{"compound": "brannerite-type CdV₂O₆", "space_group": "#12", "method": "hybrid DFT (HSE06)", "calculated band gap [eV]": 3.7}
{"compound": "AlSb", "space_group": "#216", "system": "start: r²SCAN", "method": "GW (G0W0 from r2SCAN)", "calculated band gap [eV]": 2.0, "experimental value": "band gap = 1.58 eV (sphalerite, 300 K, indirect)"}
{"compound": "Ge₂Si", "space_group": "#141", "system": "+3% equibiaxial strain in (001), other strain components zero", "method": "HSE06@PBE", "calculated band gap [eV]": 0.7}
{"compound": "PrNiGe₂", "space_group": "#63", "method": "DFT (r2SCAN)", "remark": "4f levels left out", "calculated band gap [eV]": 0.0}
{"compound": "MoVN₂", "space_group": "#187", "method": "DFT (PBE)", "calculated band gap [eV]": 0.0}
{"compound": "ordered Ge₀.₇₅Si₀.₂₅", "space_group": "#115", "system": "ε_[001] = +3%, uniaxial", "method": "GFN1-xTB (tight binding)", "remark": "doubtful: the gap is so narrow that the bands may be crossed or inverted", "calculated band gap [eV]": 0.1}
{"compound": "wurtzite BeO", "system": "P = 20 GPa", "method": "GW (G0W0 from PBE)", "calculated band gap [eV]": 11.4, "experimental value": "BeO (wurtzite, P63mc) at ambient pressure: band gap = 10.5 eV (approximate value)"}
{"compound": "TaOs", "space_group": "#123", "method": "DFT (PBE)", "calculated band gap [eV]": 0.0, "experimental value": "TaOs (phase not stated): band gap = 0 eV (a metal, no gap)"}
{"compound": "Na₂H(OH)", "space_group": "#11", "method": "hybrid DFT (HSE06)", "calculated band gap [eV]": 4.7}
{"compound": "NbP", "space_group": "#187", "method": "DFT (PBEsol)", "calculated band gap [eV]": 0.0, "experimental value": "NbP (non-centrosymmetric tetragonal, I41md): band gap = 0 eV (metallic, no gap)"}
{"compound": "Ge₄HfSn₂SiO₁₆", "space_group": "#1", "method": "DFT (PBEsol)", "calculated band gap [eV]": 3.0}
{"compound": "ZnCr2S4", "space_group": "Imma", "method": "DFT (r2SCAN)", "calculated band gap [eV]": 0.0}
{"compound": "RbLuTa₂O₇", "space_group": "#119", "method": "hybrid DFT (HSE06)", "calculated band gap [eV]": 3.7}
{"compound": "K₂FeCl₆", "space_group": "#225", "method": "r2SCAN+U+rVV10", "calculated band gap [eV]": 0.0}
{"compound": "rhombohedral KNbO3", "space_group": "R3m", "system": "at 2 GPa", "method": "HSE06@PBE", "calculated band gap [eV]": 3.9}
{"compound": "PaPS", "space_group": "#14", "method": "DD-r2SCANH with spin-orbit coupling", "calculated band gap [eV]": 0.9}
{"compound": "RhPSe", "space_group": "Pca21", "method": "GW (G0W0 from r2SCAN)", "calculated band gap [eV]": 1.8}
{"compound": "B₂NAs", "space_group": "#115", "system": "ε_[110] = +3%, uniaxial", "method": "DFT (PBE)", "calculated band gap [eV]": 0.0}
{"compound": "XeCl₂", "space_group": "#13", "method": "hybrid DFT (HSE06)", "calculated band gap [eV]": 4.1}
{"compound": "SrAl₂TiO₆", "space_group": "#155", "system": "P = 12 GPa", "method": "DFT (PBEsol)", "calculated band gap [eV]": 2.0}
{"compound": "MgInAlTe₄", "space_group": "#82", "method": "r2SCAN+rVV10", "calculated band gap [eV]": 1.4}
{"compound": "Li₂MgS₂", "space_group": "#137", "method": "hybrid DFT (HSE06)", "calculated band gap [eV]": 4.4}
{"compound": "K2AgSbS3", "space_group": "Cm", "method": "hybrid DFT (HSE06)", "calculated band gap [eV]": 2.0}
{"compound": "Lu₃TaO₇", "space_group": "#20", "method": "DD-r2SCANH with spin-orbit coupling", "calculated band gap [eV]": 5.9}
{"compound": "SrNi₂As₂", "system": "thin film exposing the (101) face, ca. 8 Å thick, in the ordered crystal's own setting", "method": "PW91", "calculated band gap [eV]": 0.0}
{"compound": "Ca₂Pb", "space_group": "#194", "method": "r2SCAN+rVV10", "calculated band gap [eV]": 0.0, "experimental value": "Ca2Pb (Pnma): band gap = 0.46 eV (temperature dependence of resistivity)"}
{"compound": "SnHfO4", "space_group": "Cmmm", "method": "DFT (PBE)", "calculated band gap [eV]": 2.4}
{"compound": "La₂O₂(CN₂)", "space_group": "#69", "method": "hybrid DFT (HSE06)", "calculated band gap [eV]": 3.4}
{"compound": "VHfZrNbO₈", "space_group": "#82", "system": "P = 1.5 GPa", "method": "DFT (PBEsol)", "calculated band gap [eV]": 0.0}
{"compound": "SnSe", "space_group": "#63", "method": "HSEsol", "calculated band gap [eV]": 0.3, "experimental value": "SnSe (Pnma): band gap = 0.88 eV (polycrystal, 95% dense, UV-Vis-NIR reflectance)"}
{"compound": "CaMn₂N₂", "space_group": "#44", "method": "DFT (r2SCAN)", "calculated band gap [eV]": 0.3}
{"compound": "wurtzite CdSe", "space_group": "#186", "method": "MS2", "calculated band gap [eV]": 1.0, "experimental value": "band gap = 1.73 eV (wurtzite, at Γ)"}